Computed values

| compound | space group | case | experimental value | functional | remark | result |
|---|---|---|---|---|---|---|
| TiSi | Cmmm | - | - | PBEsol+DMFT | - | electronic heat capacity coefficient γ 2.938 mJ/(mol K²) |
| TaMnNiPt | Pmmm | - | - | r2SCAN | - | energy above hull 93 meV/atom; cohesive energy 5.81 eV/atom; states at Fermi level 0.29 per eV per atom; unenhanced Sommerfeld coefficient 2.76 mJ/(mol K²); density 14.74 g/cm³; formation energy with spin-orbit coupling -0.435 eV/atom |
| Nb2MoCo | P4/mmm | +2.4% uniaxial strain along [001] | - | PBEsol+DMFT | - | electronic heat capacity coefficient γ 15.136 mJ/(mol K²) |
| FeCoSb6 | C2/m | - | - | r2SCAN | - | energy above hull 26 meV/atom; cohesive energy 3.13 eV/atom; states at Fermi level 0.05 per eV per atom; unenhanced Sommerfeld coefficient 0.96 mJ/(mol K²); density 7.41 g/cm³; formation energy with spin-orbit coupling -0.041 eV/atom |
| Co3V2O8 | Cmc21 | - | Co3V2O8 (Cmce): bulk modulus = 127 GPa (powder, high-pressure XRD to 9.3 GPa); Co3V2O8 (orthorhombic stable form, Cmce): density = 4.69 g/cm³ (X-ray density, X-ray diffraction); Co3V2O8 (Cmce): volume = 11.07 Å³/atom (diffraction) | r2SCAN+U | - | volume at 300 K 11.19 Å³/atom; density at 300 K 4.64 g/cm³; static bulk modulus 131 GPa; bulk modulus at 0 K 128 GPa; bulk modulus at 300 K 127 GPa; heat capacity at constant pressure at 300 K 246 J/(mol K) |
| YTi2Ga4 | I4/mmm | - | - | PBEsol+DMFT | - | electronic heat capacity coefficient γ 18.494 mJ/(mol K²) |
| LiCdZn2F8 | C2/m | - | - | r2SCAN | - | energy above hull 34 meV/atom; cohesive energy 3.47 eV/atom; states at Fermi level 0.34 per eV per atom; unenhanced Sommerfeld coefficient 9.7 mJ/(mol K²); density 4.66 g/cm³ |
| MnCu6Ge2 | C2/m | - | - | r2SCAN | - | energy above hull 78 meV/atom; cohesive energy 3.78 eV/atom; states at Fermi level 0.35 per eV per atom; unenhanced Sommerfeld coefficient 7.47 mJ/(mol K²); density 8.00 g/cm³ |
| MgPtGa6 | C2/m | - | - | r2SCAN | - | energy above hull 119 meV/atom; cohesive energy 3.25 eV/atom; states at Fermi level 0.32 per eV per atom; unenhanced Sommerfeld coefficient 6.00 mJ/(mol K²); density 7.19 g/cm³; formation energy with spin-orbit coupling -0.193 eV/atom |
| RbK2Mn2F7 | I4/mmm | - | - | r2SCAN+U | - | isochoric heat capacity (50 K) 88 J/(mol K); isochoric heat capacity (100 K) 178 J/(mol K); isochoric heat capacity (200 K) 250 J/(mol K); isochoric heat capacity (298 K) 274 J/(mol K); isochoric heat capacity (600 K) 293 J/(mol K); isochoric heat capacity (1000 K) 296 J/(mol K) |
| ErHCl | R-3m | - | - | r2SCAN+rVV10 | - | vibrational entropy (50 K) 7.8 J/(mol K); vibrational entropy (100 K) 24.6 J/(mol K); vibrational entropy (200 K) 51.9 J/(mol K); vibrational entropy (298 K) 71.1 J/(mol K); vibrational entropy (600 K) 110.7 J/(mol K); vibrational entropy (1000 K) 144.9 J/(mol K) |
| Ba3Au2Ga2 | Immm | - | - | r2SCAN | - | energy above hull 57 meV/atom; cohesive energy 3.30 eV/atom; states at Fermi level 0.53 per eV per atom; unenhanced Sommerfeld coefficient 8.82 mJ/(mol K²); density 7.07 g/cm³; formation energy with spin-orbit coupling -0.648 eV/atom |
| ordered Zr0.5Ti0.5Zn5 | C2/m | - | - | PBEsol+DMFT | - | electronic heat capacity coefficient γ 6.552 mJ/(mol K²) |
| ordered Hf0.75Ti0.25C | Pmmm | - | - | PBEsol+DMFT | - | electronic heat capacity coefficient γ 0.668 mJ/(mol K²) |
| Ga2SiS | I-42d | - | - | r2SCAN, harmonic | - | ratio of the lowest phonon gap's upper edge to its lower (1 if there is no gap) by r2SCAN 1.19; zero-point energy by r2SCAN 41.7 meV per atom; vibrational entropy at 298 K by r2SCAN 114.4 J/(mol K) |
| NiZrF6 | R-3 | - | - | r2SCAN+U | - | vibrational entropy (50 K) 16.0 J/(mol K); vibrational entropy (100 K) 56.8 J/(mol K); vibrational entropy (200 K) 136.8 J/(mol K); vibrational entropy (298 K) 199.2 J/(mol K); vibrational entropy (600 K) 324.8 J/(mol K); vibrational entropy (1000 K) 424.0 J/(mol K) |
| non-crystalline Si–B–N–H (15 at.% Si, 17 at.% B, 38 at.% N and 30 at.% H, mass density 2.367 g cm⁻³) | - | - | - | r2SCAN+rVV10 | a learned potential made the glass | vibrational entropy at 300 K 0.922 k_B per atom; zero-point energy 177 meV/atom |
| Ti2SbTe2 | R-3m | - | - | PBEsol+DMFT | - | electronic heat capacity coefficient γ 9.570 mJ/(mol K²) |
| NbGe | P63/mmc | - | - | PBEsol+DMFT | - | electronic heat capacity coefficient γ 4.858 mJ/(mol K²) |
| LaNi2P2 | I4/mmm | - | Sommerfeld coefficient = 7.4 mJ/(mol K²) (at low temperatures, from the heat capacity, on a polycrystal) | PBEsol with the coupling to phonons | - | Sommerfeld coefficient γ 6.01 mJ/(mol K²) |
| Ge2SiSe4Br4 | P2221 | - | - | a learned potential, harmonic, on a structure that the potential relaxed and DFT didn't | - | ratio of the lowest phonon gap's upper edge to its lower (1 if there is no gap) by a learned potential 1.05; zero-point energy by a learned potential 31.0 meV per atom; vibrational entropy at 298 K by a learned potential 455 J/(mol K) |
| SrNiS2 | P4/nmm | - | - | r2SCAN | - | energy above hull 92 meV/atom; cohesive energy 4.47 eV/atom; states at Fermi level 0.10 per eV per atom; unenhanced Sommerfeld coefficient 0.96 mJ/(mol K²); density 4.31 g/cm³ |
| Ta2S | Pbcm | - | - | r2SCAN | - | isochoric heat capacity (50 K) 19.5 J/(mol K); isochoric heat capacity (100 K) 42.9 J/(mol K); isochoric heat capacity (200 K) 62.4 J/(mol K); isochoric heat capacity (298 K) 68.7 J/(mol K); isochoric heat capacity (600 K) 73.2 J/(mol K); isochoric heat capacity (1000 K) 74.1 J/(mol K) |
| Zr3Pd4Ga4 | Immm | - | - | r2SCAN | - | energy above hull 104 meV/atom; cohesive energy 4.76 eV/atom; states at Fermi level 0.53 per eV per atom; unenhanced Sommerfeld coefficient 13.9 mJ/(mol K²); density 8.71 g/cm³ |
| RuCuZn2 | Fm-3m | - | - | r2SCAN | - | energy above hull 85 meV/atom; cohesive energy 3.34 eV/atom; states at Fermi level 0.25 per eV per atom; unenhanced Sommerfeld coefficient 2.36 mJ/(mol K²); density 9.53 g/cm³ |
| Hf0.48Al0.25La0.16Ti0.11Ox glass | - | - | - | r2SCAN+rVV10 | a learned potential made the glass | vibrational entropy at 300 K 2.32 k_B per atom; zero-point energy 71.1 meV/atom |
| ScHfGe4 | Amm2 | - | - | r2SCAN | - | energy above hull 0.0 meV/atom; cohesive energy 4.86 eV/atom; states at Fermi level 0.26 per eV per atom; unenhanced Sommerfeld coefficient 3.72 mJ/(mol K²); density 7.87 g/cm³; formation energy with spin-orbit coupling -0.543 eV/atom |
| Sc2FePt9 | P4/mmm | - | - | r2SCAN | - | energy above hull 4 meV/atom; cohesive energy 6.16 eV/atom; states at Fermi level 0.62 per eV per atom; unenhanced Sommerfeld coefficient 17.6 mJ/(mol K²); density 17.09 g/cm³; formation energy with spin-orbit coupling -0.813 eV/atom |
| cubic KTaO3 | - | started as Pm-3m | linear thermal expansion coefficient = 6.7 10⁻⁶/K (cubic perovskite, single crystal), Grüneisen parameter = 1.4 (cubic perovskite, 298 K), heat capacity = 100 J/(mol K) (powder, 303.15 K, differential scanning calorimetry) | PBEsol | - | mean linear thermal expansion coefficient at 300 K 6.655 10⁻⁶/K; mean Grüneisen parameter at 300 K 1.544; heat capacity at constant pressure at 300 K 101.90 J/(mol K); entropy at 298.15 K 109.55 J/(mol K) |
| Ti2CSe | P63/mmc | - | - | r2SCAN | - | energy above hull 0.0 meV/atom; cohesive energy 6.10 eV/atom; states at Fermi level 0.28 per eV per atom; unenhanced Sommerfeld coefficient 2.60 mJ/(mol K²); density 5.78 g/cm³ |
| a-Si36Zr64 | - | - | - | r2SCAN | a learned potential made the glass | states at Fermi level 0.71 per eV per atom; bare Sommerfeld coefficient 2.0 ×10⁻⁴ k_B/K per atom |
| TiC6 | R-3m | double counting: fixed, bands: pbesol, kelvin: 600 | - | PBEsol+DMFT at 600 K with a fixed double counting | - | magnetic ions' share of the states at the poorer edge of the gap by DMFT, taken as 0 if there is no gap or a wide band sets it 0.00 %; electronic heat capacity coefficient by DMFT 34.3 mJ/(mol K²) |